DFT results

r²SCAN run on MnNi14Ga (No. 38) finished: site moments (Mn) = 3.48 μB, site moments (Ga) = -0.04 μB
r2SCAN+rVV10 run on C16H12CdN6O4 (No. 15) finished: formation energy = -0.22 eV/atom
r2SCAN+U run on Cs2Sr2PuO6 (No. 12) finished: sizes of spin moments (with spin-orbit coupling, Pu) = 1.99 μB, net spin moment (with spin-orbit coupling) = 1.88 μB per formula unit
PBE+D3 run on TaCl5 (No. 12) finished: volume = 27.0 Å³/atom; vs experiment: volume = 26.38 Å³/atom (193 K, diffraction)